Compound  Space group  System  experiment  Functional  Result
HfSiO4  I41/amd  +2% biaxial strain in the (110) plane, other dimensions held  unstrained HfSiO4 (amorphous): band gap 6.0 eV  r2SCAN0  calculated band gap 8.2 eV
Ag$_{8}$GeS$_{6}$  Pmn2$_{1}$  -  -  r2SCAN  mean electron mass 0.15 electron masses
C$_{6}$H$_{11}$AuCl$_{2}$S$_{3}$  P2$_{1}$2$_{1}$2$_{1}$  +2% strain applied along the [001] axis  unstrained C6H11AuCl2S3 (P212121): volume 12.50 Å³/atom (173 K, diffraction)  optB88-vdW  volume 12 Å³ per atom
Er2GaSe  Cmcm  (010) surface  -  r2SCAN+rVV10  work function 3.2 eV